Computed values

With SevenNet-0 (machine-learned potential), we obtain for B2 Hf1 Nb1 [R$\bar{3}$m] a volume of 13.4 Å³/atom.

With r2SCAN+U, we obtain for Ba2 Cr1 F6 [P2$_{1}$/c] (remark: the magnetic order is undecided) a largest atomic moment of 3.08 μB, a magnetisation of 0.30 T and a lead of parallel spins over the best other order of -0.1 meV per magnetic atom.

Calculations on cubic LaAlO$_{3}$ [Pm$\bar{3}$m] (+0.8% biaxial strain parallel to (001)) with DFT (PBE) yield a lowest optical phonon at the zone centre (negative if imaginary) of 146.4 cm⁻¹.

With r2SCAN+rVV10, we obtain for Ge1 Te3 Zr1 [R$\bar{3}$] a formation energy of -0.52 eV/atom.

Calculations on Ac1 I1 S1 [R$\bar{3}$m] with DFT (r2SCAN) yield a volume of 39.9 Å³/atom.

Experiment gives unstrained O1 Zn1 (P63mc) a thermal conductivity of 60 W/(m K) (300 K) and a thermal conductivity of 54 W/(m K) (single crystal, along c, 300 K). Experiment gives unstrained O1 Zn1 (wurtzite, P63mc) a thermal conductivity of 60 W/(m K) (in the basal plane). Calculations on O1 Zn1 (+1.2% biaxial strain parallel to (0001)) with DFT (PBEsol) yield a lowest optical phonon at the zone centre (negative if imaginary) of 94.24 cm⁻¹, a mean lattice thermal conductivity at 300 K of 46.93 W/(m K), a lattice thermal conductivity across the c axis at 300 K of 45.89 W/(m K), a lattice thermal conductivity along the c axis at 300 K of 49.00 W/(m K) and a mean lattice thermal conductivity at 300 K with a single isotope of each element of 51.61 W/(m K).

With DFT (r2SCAN), we obtain for sulvanite Cu$_{3}$NbSe$_{4}$ an electronic permittivity of 7.19.

In experiments on C1 Ca1 N2 (R-3m), the volume is 14.54 Å³/atom (diffraction). With DFT (PBEsol), we obtain for C1 Ca1 N2 [R$\bar{3}$m] a volume of 14.2 Å³/atom.

Calculations on Al4 Ni1 Rh1 Ru2 [R$\bar{3}$m] (-3% strain applied along the [0001] axis) with SCAN yield a density of states within about 0.2 eV of the Fermi level of 0.174 states/eV per atom.

Calculations on TiMo3 [Cmmm] with DFT (PBEsol) (remark: without LO-TO splitting) yield a highest zone-center phonon of 259 cm-1.

Calculations on In2BAs2Sb [I-4m2] with DFT (PBEsol) yield a lowest optical phonon at the zone centre (negative if imaginary) of 32.00 cm⁻¹.

With r2SCAN+rVV10, we obtain for FeScO3 [Pnma] an energy above competing phases of 29 meV/atom.